DFT results

| Formula | Symmetry | System | measured | Theory | Remark | Mean electron mass [electron masses] |
|---|---|---|---|---|---|---|
| SrTiO3 | R-3c | - | SrTiO3 (Pm-3m): electron mass 1.8 mₑ (roughly, a density-of-states mass, at light doping, below 9 K, from the electronic specific heat, on Nb-doped single crystals) | DFT (r2SCAN) | - | 0.69 |
| lithium gallium selenide (LiGaSe2) | #140 | - | - | DFT (r2SCAN) | - | 0.35 |
| antifluorite K2Se | - | - | - | AM05 | - | 0.33 |
| Mg1 Se2 Te1 Zn2 | #156 | on the lattice of CdZn2Se2Te | - | DFT (PBEsol) | - | 0.11 |
| moissanite-6H (SiC) | - | +3% uniaxial strain along [0001] | unstrained SiC (6H, P63mc): electron mass 0.61 m_e | DFT (r2SCAN) | - | 0.63 |
| sodium indium oxide (NaInO2) | #166 | -2.25% uniaxial strain along [0001], other dimensions held | - | PBE+D4 | - | 0.27 |
| rock salt SrTe | - | - | - | WC | - | 0.33 |
| indium gallium aluminum arsenide (InGaAlAs3) | #44 | - | - | PBE+rVV10L | doubtful: the gap is so narrow that the bands may be inverted | 0.02 |
| ordered Sc0.5In0.5N | #115 | - | - | mBJ | - | 0.35 |
| CuCl | Fm-3m | - | CuCl (F-43m): electron mass 0.41 m_e | r2SCAN+rVV10 | - | 0.28 |
| InGaS2 | P-3m1 | sheet, 2 layers | - | PBEsol+D3 | - | 0.21 |
| aluminum nitride (AlN) | - | +2% biaxial strain in the (0001) plane, other dimensions held | - | DFT (PBE) | - | 0.28 |